Computed values

Crystal	Space group	Case	Method	Remark	Result	experiment
Ag2NiSn2	No. 187	-	HSE06	-	calculated band gap 0.00 eV	-
Mg2Pt5Sb	No. 55	-	r²SCAN	-	interband ε2 (0.5 eV) 54; interband ε2 (0.75 eV) 29; interband ε2 (1 eV) 39; interband ε2 (1.25 eV) 40; interband ε2 (1.5 eV) 46; interband ε2 (2 eV) 34	-
barium bismuth niobate (BaBi2Nb2O9)	No. 139	-	G0W0 with spin-orbit coupling	-	calculated band gap 2.93 eV	band gap = 3.2 eV (powder, UV-visible absorption)
IrO6Y3	No. 148	-	r²SCAN	-	mean on site force constant (Y) 239 N/m; mean on site force constant (Ir) 486 N/m; mean on site force constant (O) 188 N/m	-
ZrTa4Nb	P-3m1	-	r²SCAN	metallic, and in good metals electrons carry most of the heat	bulk over shear modulus 3.45; longitudinal sound speed 4.23 km/s; transverse sound speed 1.93 km/s; mean sound speed 2.18 km/s; Debye temperature 244 K; minimum lattice thermal conductivity 0.64 W/(m K)	-
HgZn4STe4	R3m	+1% uniaxial strain along [1-100]	GGA-PBEsol	-	lowest optical phonon at the zone centre (negative if imaginary) 19.53 cm⁻¹	-
silver tetracyanoborate (AgBC4N4)	No. 215	-1.6% uniaxial strain along [001]	HSE06	-	calculated band gap 6.03 eV	-
Ta3Rh5	Cmmm	-	r²SCAN	-	volume 15.2 Å³ per atom	-